According to r2SCAN, Ca4Si2O7F2 (P21/c) has an average volume per atom of 13.5 Å^3/atom. As measured, it has a volume of 13.38 Å³/atom (diffraction). At the HSE06 level, YB₄ (P4/mbm, #127) shows an average volume per atom of 10.1 Å^3/atom. When it is measured, the volume is 10.16 Å³/atom (diffraction).